Values from experiment

Q: What volume of the unit cell has been measured for Ta2FeB2 (P4/mbm, Z = 2, powder X-ray diffraction refinement)?
A: 113 Å³.

Q: What volume of the unit cell has been measured for K2IrCl6 (Fm-3m, 36 atoms per cell, single crystal, 200 K, single-crystal X-ray diffraction)?
A: 920 Å³.

Q: What volume of the unit cell has been measured for NpAs (NaCl type, Fm-3m, 8 atoms per cell)?
A: 199 Å³.

Task: give the experimental result for LaOs4Sb12 (Im-3, Z = 2, X-ray diffraction).
Answer: volume of the unit cell 805 Å³

Task: give the experimental result for C6H4NO2 (P-1, Z = 2, 298 K, diffraction).
Answer: volume of the unit cell 254 Å³

Q: What volume of the unit cell has been measured for GaSe (γ, R3m, hexagonal axes, 12 atoms per cell)?
A: 292 Å³.

Q: What volume of the unit cell has been measured for Mn(BiTe2)2 (R-3m, hexagonal axes, Z = 3, 10 K, neutron powder diffraction)?
A: 654 Å³.

Q: What volume of the unit cell has been measured for KNbSi2O7 (P4bm, 44 atoms per cell, diffraction)?
A: 622 Å³.

Q: What volume of the unit cell has been measured for UFe2Ge2 (ThCr2Si2 type, I4/mmm, Z = 2)?
A: 161 Å³.

Q: What volume of the unit cell has been measured for MgCr2O4 (spinel, Fd-3m, 56 atoms per cell)?
A: 576 Å³.

Task: give the experimental result for LiLuO2 (tetragonal, α-LiFeO2 type, I41/amd, Z = 4, X-ray diffraction).
Answer: volume of the unit cell 190 Å³

Q: What volume of the unit cell has been measured for Mg3Ni20B6 (Fm-3m, Z = 4, diffraction)?
A: 1180 Å³.

Task: give the experimental result for PrSi2Ag2 (I4/mmm, 10 atoms per cell, diffraction).
Answer: volume of the unit cell 192 Å³

Task: give the experimental result for TaSiRh (Pnma, Z = 4, diffraction).
Answer: volume of the unit cell 174 Å³

Task: give the experimental result for Ba2SmInSe5 (Cmc21, 36 atoms per cell, 153 K, diffraction).
Answer: volume of the unit cell 1070 Å³

Task: give the experimental result for LaMnSi2 (Cmcm, 16 atoms per cell, 293 K, diffraction).
Answer: volume of the unit cell 302 Å³

Q: What volume of the unit cell has been measured for CrAgP2S6 (P2/c, Z = 2, diffraction)?
A: 406 Å³.

Q: What volume of the unit cell has been measured for Ni2MnSb (L21, Fm-3m, 16 atoms per cell, 298 K)?
A: 216 Å³.

Q: What volume of the unit cell has been measured for Sr10(PO4)6Br2 (apatite, P63/m, 42 atoms per cell)?
A: 620 Å³.

Q: What volume of the unit cell has been measured for HgHOF (P212121, 16 atoms per cell, diffraction)?
A: 202 Å³.

Q: What volume of the unit cell has been measured for BePd (CsCl type, Pm-3m, 2 atoms per cell)?
A: 22 Å³.

Q: What volume of the unit cell has been measured for EuB6 (cubic, Pm-3m, Z = 1)?
A: 73 Å³.

Q: What volume of the unit cell has been measured for TiCr2 (MgZn2 type, P63/mmc, 12 atoms per cell)?
A: 167 Å³.

Task: give the experimental result for SrCoO3 (cubic perovskite, Pm-3m, Z = 1, polycrystal, high-pressure synthesis).
Answer: volume of the unit cell 56 Å³